Measured properties

As measured, RbTiPO5 (Pna21, 64 atoms per cell, 293 K, diffraction) is found to have a unit cell volume of 890.3 Å³.
As measured, VC (fcc, Fm-3m, Z = 4, 298 K) is found to have a unit cell volume of 73.13 Å³.
ZrTe (NiAs type, P63/mmc, 4 atoms per cell, 298 K) was studied experimentally, and its unit cell volume equals 89.95 Å³.
Co9S8 (Fm-3m, Z = 4, X-ray powder diffraction) was studied experimentally, and its unit cell volume equals 979.1 Å³.
As measured, Th2Ge (I4/mcm, 12 atoms per cell, x-ray diffraction) is found to have a unit cell volume of 334 Å³.
As measured, GdCrO3 (Pnma, Z = 4, polycrystal, 295 K, powder X-ray diffraction) is found to have a unit cell volume of 223.4 Å³.
As measured, TbMnO3 (Pnma, Z = 4, diffraction) is found to have a unit cell volume of 228.7 Å³.
SrC4O4 (SrADC type, tetragonal, I41/amd, Z = 4, 300 K, X-ray diffraction) was studied experimentally, and its unit cell volume equals 537.4 Å³.
As measured, SrYbSi4N7 (hexagonal BaYbSi4N7 type, P63mc, 26 atoms per cell, single crystal, single-crystal XRD) is found to have a unit cell volume of 302.8 Å³.
As measured, CsTh2Se6 (Immm, 18 atoms per cell, single crystal, 100 K, single-crystal XRD) is found to have a unit cell volume of 564.1 Å³.
As measured, ErHSO5 (P21/c, Z = 8, 90 K, diffraction) is found to have a unit cell volume of 699.1 Å³.
SiO2 (stishovite, P42/mnm, 6 atoms per cell) was studied experimentally, and its unit cell volume equals 46.62 Å³.
As measured, SiC (α-SiC XIV, rhombohedral, R3m, 78 atoms per cell, hexagonal axes) is found to have a unit cell volume of 805.5 Å³.
NaInTe2 (I4/mcm, Z = 4, diffraction) was studied experimentally, and its unit cell volume equals 504.5 Å³.
As measured, YCo5 (P6/mmm, Z = 1, diffraction) is found to have a unit cell volume of 84.1 Å³.
As measured, CaO (cubic, Fm-3m, Z = 4, powder, phase in biochar gasified at 600 C, XRD Rietveld refinement) is found to have a unit cell volume of 111.5 Å³.
As measured, Hf3P2 (Pnma, 20 atoms per cell, 293 K, diffraction) is found to have a unit cell volume of 356.9 Å³.
As measured, Th2Ag (C16, I4/mcm, 12 atoms per cell) is found to have a unit cell volume of 336.4 Å³.
As measured, KC6O2N5H8 (C2/c, Z = 4, 298 K, diffraction) is found to have a unit cell volume of 991 Å³.
As measured, Ce3Al (hexagonal, P63/mmc, Z = 2) is found to have a unit cell volume of 233.9 Å³.
YSnPd2 (Fm-3m, 16 atoms per cell, diffraction) was studied experimentally, and its unit cell volume equals 301 Å³.
Ba2TiGe2O8 (Cmm2, Z = 4, diffraction) was studied experimentally, and its unit cell volume equals 812 Å³.
As measured, SrErCuS3 (Cmcm, Z = 4, powder XRD) is found to have a unit cell volume of 515.8 Å³.
Cs2UCl6 (P-3m1, 9 atoms per cell, diffraction) was studied experimentally, and its unit cell volume equals 295.2 Å³.